DFT (r2SCAN) predicts that ScLa14Ca [No. 123] has a calculated VBM–CBM gap of 0.00 eV.

r2SCAN+U+rVV10 predicts that CuCo2Cl6 [C2/c] has a convex hull distance ΔE_hull of 91 meV per atom and a density of 3.09 g/cc.

DFT (r2SCAN) predicts that NaPtPS4 [I4/mcm] (at 1 GPa) has a lowest Γ-point phonon frequency excluding acoustic modes (imaginary reported as negative) of 59.82 cm⁻¹, a direction-averaged optical dielectric constant of 5.210 and a mean long-wavelength refractive index of 2.283.

Experimentally, BaNiO3 (P63mc) has a volume of 13.20 Å³/atom (diffraction). hybrid DFT (HSE06) gives barium nickelate (BaNiO3) [No. 201] a mean atomic volume of 12.6 Å3/atom.

DFT (r2SCAN) gives BaMg4 [I4/mmm] a width of the hyperbolic frequency range of 0.00 eV and an interband ε_2 averaged over 800–2500 nm of 41.

r2SCAN+rVV10 gives cubic NiAl(110) on top of cubic BeS(110) a shortest film–substrate distance of 2.30 Å and an interface dipole potential step ΔV of 0.361 eV.

DFT (r2SCAN) gives Al2TeO6(201) [No. 136] a surface energy per unit area of 1.69 J/m^2.

DFT (r2SCAN) gives Pt5Pd5Ti2 [No. 12] a Ti 3d PDOS per atom integrated over occupied states of 2.7, an occupied Ti 3d band centre relative to E_F of -2.78 eV, a Pd 4d PDOS per atom integrated over occupied states of 9.3, an occupied Pd 4d band centre relative to E_F of -3.01 eV, a Pt 5d PDOS per atom integrated over occupied states of 9.0 and an occupied Pt 5d band centre relative to E_F of -3.41 eV.

r2SCAN+rVV10 gives In2CuAsS2 [No. 119] a formation energy of -0.51 eV/atom.

DFT (r2SCAN) gives Cu9Pd2Rh [No. 123] an ε_1 at 633 nm of -9.3 and an imaginary part of the dielectric function at 633 nm of 18.

DFT (r2SCAN) gives melilite-type Be2Y2GeO7 a mean force-constant self-term for Y of 214 N/m, a mean force-constant self-term for Be of 280 N/m, a mean force-constant self-term for Ge of 641 N/m and a mean force-constant self-term for O of 265 N/m.

r2SCAN+U predicts that Pu2ZnF8 [No. 12] has a minimum zinc–fluorine bond distance d_min of 1.91 Å and a minimum plutonium–fluorine bond distance d_min of 2.23 Å.

PET-OMat-S (machine-learned potential) predicts that B2NP [No. 115] (-1.5% biaxial strain in the (110) plane) has a mean atomic volume of 8.4 Å3/atom.

DFT (r2SCAN) gives LaCa2Sr8 [No. 12] a mean Sr Bader volume of 41.9 Å3, a mean Ca Bader volume of 70.6 Å3 and a mean La Bader volume of 100.8 Å3.

HSE06 + SOC gives ZnCuLaP2 [No. 156] a σ/τ at zero doping and T = 300 K of 0.00022 ×10¹⁸ per Ω m s, a σ/τ at zero doping and T = 600 K of 0.070 ×10¹⁸ per Ω m s and a σ/τ at zero doping and T = 900 K of 0.62 ×10¹⁸ per Ω m s.

DFT (r2SCAN) gives Ni2FeSi3 [No. 62] a formation energy of -0.38 eV/atom.